Computed values

formula  space group  case  theory  volume per atom [Å3/atom]  experiment
VWCN  P3m1  +0.8% uniaxial strain along [1-100]  r²SCAN  10  -
ordered ZnSe0.6Te0.4  #44  -  GGA-PBEsol  24  -
CsBaVS4  Pnma  -  r2SCAN+rVV10  29  -
C18H26N4NiO4  #2  -  r2SCAN+rVV10  9  -
Ba3AlN3  P-1  -  HSE06  20  -
Ge2Se3  R-3m  -  r2SCAN+rVV10  22  -
ScOI  #12  biaxial ε∥ = -2%, (100) plane  PET-MAD-S 1.6+D3(BJ) (machine-learned potential)  21  -
β-InSe  P63/mmc  -2% biaxial strain in the (0001) plane  SevenNet-l3i5+D3(BJ) (machine-learned potential)  29  -
Li3YbSb2  #164  -  r²SCAN  21  -
Sr3Ag2Sc2O5S2  I4/mmm  -  r²SCAN  16  -
Y3Zr3CuTe2  #189  -  r²SCAN  24  -
VMnFe6  #200  -  r²SCAN  12  -
MnCN2  #166  -  r²SCAN  11  -
RbGaC2O6  #148  -  HSE06  13  -
Y4NiMn3O12  #2  -  r2SCANh  11  -
Ag2HgSnS3Se  P1  -  SevenNet-0 (machine-learned potential)  26  -
Mg2SnTe4  #121  -  BLYP+D3(BJ)  34  -
KNa2Sb  #225  -  HSE12  29  -
(Sc0.65In0.35)2Si2O7  #12  random substitutional alloy  r²SCAN  12  -
Mg3Y3AgSi2  #189  -  GGA-PBEsol  21  -
CaAu2Si2  #139  -  GGA-PBEsol  19  volume = 18.70 Å³/atom (diffraction)
TiSnTaS6  #156  -1% uniaxial deformation along [11-20]  r2SCAN+D3(BJ)  20  -
Zr10MnBi5  #97  -  r²SCAN  23  -
Al2O3  #194  -  LDA  9  Al2O3 (R-3c): volume = 8.53 Å³/atom (diffraction)
CuAlTe2  P42/m  -  HSE06  34  -
Ga2AlNAs2  #119  at 2.5 gigapascals  SOGGA11  18  -
Mn3Al4Ge2  #43  -  r²SCAN  14  -
LiBaP  #187  -  r2SCAN+rVV10  25  -
CoTa2O7  C2/m  -  HSE06+D3  12  -
HfTiMoPd  P4mm  +3.6% biaxial strain in the (001) plane  GAM  18  -
wurtzite BAs  #186  -  PBEsol+D3(BJ)  13  BAs (F-43m): volume = 13.63 Å³/atom (diffraction)
Ta3RuSn2C  Fd-3m  -  GGA-PBEsol  16  -